r2SCAN with hybrid band edges run on TiO2 deposited on MoSe2 monolayer (remark: a learned potential made the glass; this method failed its lab check) finished: hole barrier height = 2.886 eV
r2SCAN meta-GGA run on GeSi3 (P-4m2) finished: NLO coefficient d_powder = 1.28 pm/V, maximum SHG coefficient d for parallel pump and harmonic polarizations = 1.75 pm/V, Miller δ = 0.001 pm/V
r2SCAN meta-GGA run on Laves phase U2Fe3Ge finished: ΔE_f = -0.15 eV per atom
PET-OMat-S (machine-learned potential) run on PbCdSn2Se4 (C2/m), +3% biaxial strain in (010), no Poisson relaxation finished: lowest optical-branch frequency at the BZ center (negative for an imaginary mode) = -46.01 cm^-1
HSE06 hybrid DFT run on NiPtPdCu (F-43m) finished: lowest optical-branch frequency at the BZ center (negative for an imaginary mode) = -160.1 cm^-1
r2SCAN meta-GGA run on Y4Zr2Sn3N3 (C2/c) finished: ω_p = 2.33 eV, rms Fermi velocity ⟨v_F²⟩^(1/2) = 3.61 ×10⁵ m/s, ρ_0 × λ = 36.6 ×10⁻¹⁶ Ω m², ω_p,min = 1.58 eV, largest intraband plasma frequency = 2.74 eV, resistivity–mean free path product along the best axis = 29.3 ×10⁻¹⁶ Ω m²
r2SCAN meta-GGA run on (0001)-oriented hexagonal Mn3Ge surface (P6_3/mmc), outermost layer Mn3Ge, subsurface Mn3Ge finished: vacuum work function = 4.20 eV
r2SCAN meta-GGA run on BaBiO2(NO3) (Cm) finished: centre of the most intense infrared absorption band = 1419 cm^-1, integrated intensity of the strongest infrared absorption band = 1357 km/mol, sum of IR intensities = 5132 km/mol, highest polar LO phonon frequency = 1478 cm^-1
r2SCAN meta-GGA run on MnRh2Al8 (Immm) finished: ρλ figure of merit along the worst transport axis = 68.7 ×10⁻¹⁶ Ω m²
r2SCAN+rVV10 shifted to the HSE06 gap run on Er7IrI12 (R-3) finished: n(E ⊥ c) at 589 nm = 3.13, n_c(589 nm) = 2.48
r2SCAN meta-GGA run on Ba3Al10TiO20 (C2/m) finished: electron density-of-states effective mass = 8.3 m_e, effective density of states for electrons at T = 300 K = 6e+20 per cm³, energy separation to the next conduction band = 0.19 eV, m_h* = 4.6 m_e, hole DOS mass m_dh = 5.2 m_e, valence-band effective DOS at 300 K = 3e+20 per cm³
GGA-PBEsol run on BaPtSnGe2 (I4mm) finished: elastic stiffness coefficient c33 = 128.3 GPa, elastic stiffness coefficient c44 = 39.21 GPa, Poisson's ratio (Hill) = 0.300, isotropic aggregate V_P = 3.918 km s⁻¹, polycrystalline transverse sound velocity = 2.093 km s⁻¹, θ_D from the mean sound velocity = 245.2 K
r2SCAN meta-GGA run on CdGa4P4S (R3m), calculated at 600 K finished: median mean free path of heat-carrying phonons = 54 nm, median v_g of heat-carrying phonons = 2.6 km s⁻¹, median heat-carrier lifetime = 23 ps
G0W0 with spin-orbit coupling run on K3AuTe (Cmcm) finished: calculated energy gap = 3.08 eV
r2SCAN with HSE06 band edges run on Cs4Mg3H10 (Cmce), Ba_Cs defect, 8f (0, 0.05, 0.36) (remark: further charges may be stable) finished: number of unpaired spins in charge state +1 = 0.00, number of unpaired spins in charge state 0 = 1
r2SCAN+rVV10 run on C12H14O5S (P-1) finished: S-site V_zz = 7.41 ×10²¹ V/m², electric field gradient asymmetry η at the sulfur nucleus = 0.21, size of the S NMR quadrupolar coupling C_Q = 12.4 MHz, highest S NQR frequency = 6.27 MHz
r2SCAN meta-GGA run on Hf3FeGa3Ge2 (P-62m) finished: N(E_F) = 0.48 per eV per atom
r2SCAN meta-GGA run on Pb15Zr16RuO48 (P1) finished: density ρ = 7.73 g cm⁻³, energy relative to the most stable decomposition products = 59 meV/atom, cohesive energy per atom = 6.13 eV per atom
r2SCAN meta-GGA run on MnAlCm3S7 (P6_3) finished: sulfur 3p occupation number per atom = 4.7, VBM-referenced center of mass of the occupied S 3p partial DOS = -2.75 eV
optB88-vdW run on FeCoGe4 (Cmmm) finished: calculated energy gap = 0.00 eV
r2SCAN+rVV10 run on KUI6 (C2/m) finished: electron effective mass in a direction tilted 18 degrees from the a axis = 6.2 m_e, m_e* at 18° from the ab-plane normal = 8.6 m_e, effective electron mass in the b direction = 21 m_e
HSE06 + SOC run on CaAl2O(BO3)2 (R-3c), electrons in the conduction band finished: highest power factor normalised by the relaxation time at 300 K = 3.1 ×10¹⁰ W/(m K² s), highest power factor normalised by the relaxation time at 600 K = 8.1 ×10¹⁰ W/(m K² s), highest power factor normalised by the relaxation time at 900 K = 14 ×10¹⁰ W/(m K² s)
HSE06 hybrid DFT run on glassy O0.6364La0.1818Si0.1818, C_O defect (remark: this method missed its lab check; a learned potential made the glass) finished: std. dev. over sites, vertical level vs. VBM, -2 → -1 = 0.42 eV
HSE06 + SOC run on Cu2InGaO4 (P-3m1), p-type carriers finished: highest power factor normalised by the relaxation time at 300 K = 38 ×10¹⁰ W/(m K² s), highest power factor normalised by the relaxation time at 600 K = 73 ×10¹⁰ W/(m K² s), highest power factor normalised by the relaxation time at 900 K = 94 ×10¹⁰ W/(m K² s)
r2SCAN meta-GGA run on RbAlTi3O8 (Cm) finished: ΔE_f = -3.19 eV per atom
r2SCAN meta-GGA run on Cs2MnS2 (Ibam) finished: average volume per atom = 32.9 A^3/atom; vs measured: volume = 33.54 Å³/atom (diffraction)
r2SCAN+rVV10 with HSE06 band edges run on Pd7Se2(100) (P2_1/c) on Li3P(0001) (P6_3/mmc) (remark: this method failed a lab check: a barrier's change between two metals on one substrate) finished: electron barrier height = 0.68 eV, hole barrier height = 0.61 eV
r2SCAN meta-GGA run on MoRe7Al4 (P2/m) finished: bulk elastic modulus = 264 GPa
r2SCAN meta-GGA run on Y5Ga3 (P4/ncc) finished: absorptive part of the interband relative permittivity at 3 eV = 7.3, absorptive part of the interband relative permittivity at 5 eV = 7.9
r2SCAN meta-GGA run on LaAu2GaSi (P4/nmm) finished: gallium 4s occupation number per atom = 1.2, mean energy of the filled gallium 4s states measured from the Fermi level = -6.55 eV, gallium 4p occupation number per atom = 2.3, mean energy of the filled gallium 4p states measured from the Fermi level = -3.24 eV, silicon 3p occupation number per atom = 3.0, mean energy of the filled silicon 3p states measured from the Fermi level = -3.53 eV
r2SCAN meta-GGA run on U2Ti3Si4 (P2_1/c) finished: silicon 3p occupation number per atom = 2.8, mean energy of the filled silicon 3p states measured from the Fermi level = -2.80 eV
r2SCAN shifted to the HSE06 gap run on perovskite CaZrS3 (Pnma) finished: a-axis refractive index at 589 nm = 3.43, n (E ∥ b, λ = 589 nm) = 3.28, n_c(589 nm) = 3.32